Sr2YGaS5 (space group No. 36) (at a temperature of 300 K) was studied in DFT-r2SCAN, where its κ_L along a equals 4.3 W m⁻¹ K⁻¹, its b-direction phonon thermal conductivity k_ph equals 1.3 W m⁻¹ K⁻¹ and its κ_L along c equals 1.7 W m⁻¹ K⁻¹. The As interstitial in 2H-WSe2 was studied in DFT-HSE06, where its charge-state transition level (+2/0) referenced to the VBM equals 0.11 eV, its charge-state transition level (+2/0) under the CBM equals 1.41 eV and its charge-state transition level (0/-1) referenced to the VBM equals 0.50 eV. Within an optimally tuned hybrid with spin-orbit coupling, RaAg2GeS4 (space group No. 121) is found to have a computed bandgap of 2.13 eV. Within r²SCAN and r²SCAN+rVV10, Ba2SiTe2Se2 (space group No. 11) is found to have an ε_inf of 5.81, a vibrational part of the static dielectric constant of 5.58, a n of 2.41, a birefringence Δn of 0.083, a R (below E_g) of 0.171 and an electronic polarisability of 34.2 Å³ per formula unit. Within DFT-r2SCAN, Ti3TaAl8 (space group No. 38) is found to have a DOS near E_F (about ±0.4 eV) of 0.400 states/eV per atom. Within DFT-r2SCAN, the (111) surface of Mg3MnNi2 (space group Fd-3m) (ending in Mn over 3 Mg and, on the other side, ending in 3 Mg over 3 Ni) is found to have an average surface energy of 1.18 J/m^2 and an average of the principal surface stresses (mean of both faces, tension positive) of 0.8 N/m. Within DFT-r2SCAN, Ba5Er8Zn4O21 (space group No. 87) is found to have an occupation n_5p per Ba atom of 5.9, a band center ε_5p − E_VBM of occupied Ba states of -11.08 eV, an occupation n_5d per Er atom of 1.3, a band center ε_5d − E_VBM of occupied Er states of -2.79 eV, an occupation n_3d per Zn atom of 9.9 and a band center ε_3d − E_VBM of occupied Zn states of -4.93 eV. Within r²SCAN+rVV10, K3AuSe13 (space group No. 13) is found to have an E above hull of 0.0 meV atom⁻¹, a cohesion energy of 2.91 eV/atom, a mass per unit volume of 4.56 g/cm^3 and a ΔE_f with SOC of -0.458 eV/atom. RhSi3P3 (space group No. 4) was studied in HSE06 + spin-orbit coupling, where its ratio of electrical conductivity to relaxation time along the highest-conductivity axis at 900 K without doping equals 0.00048 ×10¹⁸ per Ω m s, its undoped σ/τ along the second-best conducting axis at 900 K equals 0.00021 ×10¹⁸ per Ω m s and its σ_3/τ (undoped, 900 K) equals 7.8e-05 ×10¹⁸ per Ω m s. Within DFT-HSE06, interstitial Ni in amorphous Y2O3 (mean over sites) (remark: this method failed its lab check; a learned potential made the glass) is found to have an effective U for charge state +2 of 1.85 eV and an effective U for charge state +1 of 1.11 eV. CuAlSnSe4 (space group No. 82) was studied in r²SCAN + spin-orbit coupling (remark: The undoped crystal's own electrons and holes change the coefficient by 10 μV/K or more up to 10¹⁸ per cm³ at 900 K, and the second set's often at heavier doping and lower temperature too. Those values hang on the gap, and on giving electrons and holes the same relaxation time. r2SCAN usually makes a gap too narrow. HSE06 gives these bands a gap of 1.52 eV), where its Seebeck tensor component S_aa at 600 K without doping equals -556 μV K⁻¹, its Seebeck tensor component S_aa at 900 K without doping equals -390 μV K⁻¹, its intrinsic c-axis thermopower at 600 K equals -336 μV K⁻¹ and its intrinsic c-axis thermopower at 900 K equals -135 μV K⁻¹. Ti6O (space group No. 163) was studied in DFT-r2SCAN, where its mass per unit volume equals 4.73 g/cm^3, its decomposition energy (negative if stable) equals -12 meV atom⁻¹, its cohesion energy equals 5.31 eV/atom and its DOS at E_F equals 0.53 per eV per atom. Within PET-OMat-S (machine-learned potential), Fe6MnGe (space group No. 123) is found to have a formation enthalpy of -0.02 eV/atom. IrP3O9 (space group No. 9) was studied in DFT-r2SCAN, where its shortest P–O bond length equals 1.48 Å and its shortest Ir–O bond length equals 2.01 Å. Within vdW-DF2, ZrB12 (space group No. 225) is found to have a shear modulus of a randomly oriented polycrystal of 202 GPa, an E (polycrystalline average) of 463 GPa, a Poisson's ratio (polycrystalline average) of 0.147, an elastic constant C11 of 423 GPa, an elastic constant C12 of 116 GPa and an elastic constant C13 of 116 GPa. Experiment gives ZrB12 (Fm-3m) a C11 of 443 GPa (low-temperature measurement) and a C12 of 129 GPa (low-temperature measurement). Within DFT-r2SCAN, a random alloy of Mn0.25Sc0.75IrSi (space group Pnma) is found to have a mean abs. μ_spin in Mn spheres of 3.94 μ_B. Ag3PdF6 (space group No. 69) was studied in DFT-r2SCAN, where its E above hull equals 66 meV atom⁻¹, its cohesion energy equals 3.06 eV/atom and its mass per unit volume equals 5.90 g/cm^3. Within r²SCAN+U, CrHPO3·2H2O (space group No. 19) is found to have a Pugh's ratio B/G of 2.79, a longitudinal elastic wave velocity (v_l) of 5.44 km s⁻¹, a transverse speed of sound of 2.68 km s⁻¹, an average elastic wave velocity v_m of 3.01 km s⁻¹, a Debye temperature of 420 K and a lower limit of lattice thermal conductivity of 1.3 W m⁻¹ K⁻¹. Within DFT-r2SCAN, orthorhombic MnCoSi (space group No. 62) (at a temperature of 300 K) is found to have a median mean free path (MFP) of heat-conducting phonons of 36 nm, a median phonon group velocity (heat-carrying modes) of 3.2 km s⁻¹ and a τ_median of heat-conducting phonons of 12 ps. Cs2In4O7 (space group No. 162) was studied in DFT-r2SCAN, where its electron effective mass m_n* (density of states) equals 0.26 m0, its 300 K effective density of conduction-band states N_C equals 3.4e+18 cm⁻³, its energy separation between the two lowest conduction bands equals 3.10 eV, its m_h* equals 2.0 m0, its hole density-of-states effective mass equals 7.7 m0 and its effective DOS N_v (T = 300 K) equals 5.4e+20 cm⁻³. Within r²SCAN+rVV10, a hexagonal CrSb(10-11)/tetragonal Ca4As2O(001) stack is found to have a smallest cross-interface atomic separation of 2.57 Å and a dipole-induced potential shift at the interface of 0.458 eV. Within r²SCAN + spin-orbit coupling, CB electrons in La3TiAs5 (space group No. 193) (remark: The undoped crystal's own electrons and holes change the coefficient by 10 μV/K or more up to 10²¹ per cm³ at 300 K, up to 10²¹ at 600 K and up to 10²¹ at 900 K, and the second set's often at heavier doping and lower temperature too. Those values, of which some even have their sign reversed, hang on the overlap, and on giving electrons and holes the same relaxation time. r2SCAN can close a real gap. HSE06 gives these bands no gap) is found to have a Seebeck coefficient (1e+18 cm⁻³ doping, 900 K) of 27 μV K⁻¹, a Seebeck coefficient (1e+19 cm⁻³ doping, 900 K) of 27 μV K⁻¹, a Seebeck coefficient (1e+20 cm⁻³ doping, 900 K) of 27 μV K⁻¹ and a Seebeck coefficient (1e+21 cm⁻³ doping, 900 K) of 28 μV K⁻¹. Within r²SCAN with HSE06 band edges, a Mg dopant on an Y site in NaY(PO4)F (space group No. 12) (in the growth limit that most favours this defect) (remark: further charges may be stable) is found to have an energy of defect formation with the Fermi level at the gap centre of 0.35 eV. Rb2ZrCl4F2 (space group No. 12) was studied in DFT-HSE06, where its computed smallest valence-to-conduction band separation at the same k-point equals 5.14 eV and its bandgap calculated with spin–orbit coupling (SOC) equals 5.09 eV. YZrNi8B2 (space group P6/mmm) was studied in DFT-r2SCAN, where its electric field gradient V_zz at B equals -0.65 ×10²¹ V/m², its EFG asymmetry (B) equals 0.00, its unsigned quadrupole coupling constant (QCC) of B equals 0.642 MHz and its highest zero-field quadrupole resonance frequency of the B nuclei equals 0.321 MHz. Within DFT-r2SCAN, Pt4GaBi5 (space group No. 12) is found to have an electronic density of states at the Fermi level N(E_F) of 0.42 per eV per atom. Na5LiCl3Br3 (space group P1) was studied in DFT-r2SCAN (remark: doubtful), where its directional harmonic mean hole mass ⟨1/m_h*⟩⁻¹ equals 2.447 m0. W3Te4 (space group P63/m) (on the lattice of Nb3Te4) was studied in PET-MAD-S 1.6 (machine-learned potential), where its lowest zone-center optical phonon frequency (negative if imaginary) equals -69.03 1/cm. (212)-oriented NiSi contact on (001)-oriented silicon, with sulfur substituted for silicon at the interface (1.69 × 10¹⁴ atoms per square centimeter) was studied in DFT-r2SCAN (remark: the contact is strongly strained; a lone dopant may differ; an idealized interface; this method failed its lab check), where its energy at the Si site in bulk NiSi relative to the main interface site equals 1.14 eV. Cu3MoO6 (space group No. 205) (temperature: 300) was studied in r²SCAN+U, where its four-phonon scattering fraction for heat-carrying modes at 300 K from the Boltzmann transport equation with r2SCAN+U equals 22.0 % and its Λ_50 (r2SCAN+U phonon BTE, 300 K) equals 50.4 nm. Within DFT-r2SCAN, BaNiAl4 (space group Cmcm) is found to have a volume-normalised absorption cross-section of a small spherical particle in water over 400–700 nm of 15 μm²/μm³ and a volume-normalised absorption cross-section of a small spherical particle in water over 700–1350 nm of 4.6 μm²/μm³. La5MgCu4 (space group No. 123) was studied in DFT-r2SCAN, where its electronic density of states at the Fermi level N(E_F) equals 0.84 per eV per atom.